Calculated properties

With r2SCAN meta-GGA, we obtain for AlIrO₄ (space group I4₁md, #109) a volume of 10 Å³ per atom.

Calculations on In₃AlN₃Sb (space group Cm, #8) with PET-MAD-S 1.6 (machine-learned potential) yield a volume of 18 Å³ per atom.

Calculations on K₃AgS₂ (space group R3̄c, #167) with r2SCAN+rVV10 yield a volume of 31 Å³ per atom.

With HSE06 hybrid DFT, we obtain for CaSn2 (space group P-3m1) a volume of 31 Å³ per atom.

With rev-vdW-DF2, we obtain for Ba₂BiSb₃Se₈ (space group Cm, #8) a volume of 31 Å³ per atom.

Calculations on Fe₃ScIr₂O₉ (space group P6₃/mcm, #193) with r2SCAN meta-GGA yield a volume of 11 Å³ per atom.

Calculations on C₅H₉N₂O₈Y (space group C222₁, #20) with r2SCAN+rVV10 yield a volume of 10 Å³ per atom. In experiments on C5H9N2O8Y (C2221), the volume is 10.38 Å³/atom (296 K, diffraction).

With r2SCAN meta-GGA, we obtain for Cr2WCo5 (space group Cmmm) (remark: doubtful) a volume of 12 Å³ per atom.

With SOGGA, we obtain for In₃BN₄ (space group R3̄m, #166) (at a pressure of 6 GPa) a volume of 10 Å³ per atom.

With r2SCAN meta-GGA, we obtain for MgSi₅ (space group P2₁/m, #11) a volume of 20 Å³ per atom.

With HSE06 hybrid DFT, we obtain for TiCo₂Al (space group P4/mmm, #123) a volume of 12 Å³ per atom.

Calculations on Hf₃Pd₂ (space group I4/mmm, #139) with MACE-MPA-0 (machine-learned potential) yield a volume of 19 Å³ per atom.